First-principles data

Formula; Symmetry; Case; Theory; Remark; Result; observed
alpha-BiI; C2/m; -; HSE06; -; calculated direct gap Eg^dir 1.22 eV; band gap 0.17 eV (roughly, a direct gap, at 80 K, by angle-resolved photoemission, on a single crystal)
thorium(IV) chloride; I41/amd; compare: structure; PBEsol against the same structure; -; relative energy ΔE_PBEsol referenced to the lower-energy structure reported for the trial 14 meV per atom; -
Zn2SeCl2; I-4m2; -; r²SCAN+rVV10; -; "electron DOS mass 0.28 mₑ; effective electron mass mn* in the direction of lowest mass 0.28 mₑ; maximum directional electron effective mass 0.31 mₑ; energy of the next band above the CBM at the same k-point, relative to the CBM 1.99 eV; hole density-of-states effective mass 5.20 mₑ; effective hole mass mh* along the direction of smallest mass 0.60 mₑ"; -
YbPd2Al3; P6/mmm; -; PBE; -; "density 7.17 g cm⁻³; E_compound − E_competing phases -8 meV per atom; cohesion energy 4.02 eV per atom; density of states at the Fermi level 0.85 per eV per atom"; -
zinc-blende indium(III) phosphide; F-43m; -1% uniaxial strain along [111]; LAK; -; atomic volume 27 Å³ per atom; unstrained InP (F-43m): volume 25.41 Å³/atom (diffraction)
manganese nickel antimonide (Mn4Ni5Sb4); R3m; -; r2SCAN; -; atomic volume 16 Å³ per atom; -
RbSb2F7; P21/m; -; r2SCAN; -; total magnetic moment per atom 0.0 μB/atom; -
manganese monoxide; P21/c; -; r2SCAN; -; ΔHf -1.8 eV per atom; MnO (Fm-3m): formation enthalpy -385.2 kJ/mol (powder, tabulated thermochemical value)
CuZn2BS4; I-42m; -; r2SCAN; -; ΔHf -0.7 eV per atom; -
intermetallic InCu; Pm-3m; -; PBEsol; without LO-TO splitting; highest optical phonon frequency at Γ 131 cm-1; -
potassium ytterbium silicide (KYb3Si5); Cmcm; (010) face; r²SCAN+rVV10; -; surface energy per unit area 0.1 J m⁻²; -
rubidium potassium lanthanum sulfide (RbKLa2S4); C2/m; -; rev-vdW-DF2; -; calculated bandgap energy 2.6 eV; -
yttrium scandium indium nitride (YSc2InN4); I-4m2; Ca atom occupying an Y lattice site, 1 in 4; vdW-DF-cx; doubtful: it includes the strain energy of another functional's geometry; ΔE_sub 2.4 eV; -
Pt3ZnS5O; Amm2; -; SevenNet-0 (machine-learned potential); -; atomic volume 18 Å³ per atom; -
scheelite-type CaMoO4; I41/a; -; GLLB-SC; -; electron band mass 3.84 mₑ; -
Ra2SrBr6; P-6; -; r²SCAN+rVV10; -; total magnetic moment per atom 0.0 μB/atom; -